Computed values

Ir2Pt (Immm) was studied in SevenNet-l3i5 (machine-learned potential) (remark: without LO-TO splitting), where its highest zone-center phonon equals 142 cm⁻¹.
In2(BF4)F (Cm, No. 8) was studied in r2SCAN+rVV10 (remark: without LO-TO splitting), where its highest zone-center phonon equals 1085 cm⁻¹.
In the lab, GeSe (gamma, hexagonal layered, P63mc) shows a highest zone-centre phonon of 269 cm⁻¹ (Raman spectroscopy). Within rVV10, germanium monoselenide (GeSe) (P3m1, No. 156) (remark: doubtful: it relaxed to a cell whose proportions differ from the given one's by over 8%; without LO-TO splitting) is found to have a highest zone-center phonon of 229 cm⁻¹.
TaAu5 (C2/m) (-1.5% biaxial strain in the (001) plane) was studied in DFT (r2SCAN) (remark: without LO-TO splitting), where its highest zone-center phonon equals 162 cm⁻¹.